First-principles data

orthorhombic ScTaRh₂Sb₂ (space group Pmn2₁, No. 31) by HSE06 → calculated bandgap energy 1.20 eV
K3Yb(SO4)3 (space group Cc) by r2SCAN → calculated bandgap energy 0.89 eV
cubic ZrRuNiGa (space group F4̄3m, No. 216) by HSE06 → calculated bandgap energy 0.00 eV
monoclinic La₂HfO₅ (space group C2/c, No. 15) by r2SCAN → calculated bandgap energy 3.80 eV
tetragonal CaGaN (space group P4/nmm, No. 129) by r2SCAN → calculated bandgap energy 0.00 eV
NaGdHgPb (space group F-43m) by r2SCAN → calculated bandgap energy 0.00 eV
CsKGe2As2 (space group P3m1) by HSE06 → calculated bandgap energy 0.61 eV
monoclinic HfZr₂SSe₃Te₂ (space group Cm, No. 8) by v2-sregTM → calculated bandgap energy 0.00 eV
monoclinic LaBiO₃ (space group P2₁/m, No. 11) by HSE06 → calculated bandgap energy 4.02 eV
NaLi3Mo6Se8 (space group P1) by r2SCAN → calculated bandgap energy 1.43 eV
AgBiOSe (space group P4/nmm), -1.5% biaxial strain in the (110) plane by mBJ → calculated bandgap energy 1.10 eV; vs experiment: unstrained AgBiOSe (P4/nmm): band gap = 0.95 eV (powder, diffuse reflectance)
monoclinic MgSn(SO₄)₂ (space group C2/m, No. 12) by HSE06 → calculated bandgap energy 5.40 eV
orthorhombic SrCoN₃ (space group Cmcm, No. 63) by HSE06 → calculated bandgap energy 0.00 eV
tetragonal Sc₂MoO₆ (space group I4̄2m, No. 121), constrained to the Lu₂MoO₆ lattice by HSE06 → calculated bandgap energy 4.58 eV
half-Heusler HfNiPb by r2SCAN → calculated bandgap energy 0.33 eV
triclinic C₈H₈AgF₃N₄O₃S (space group P1̄, No. 2) by HSE06 → calculated bandgap energy 3.68 eV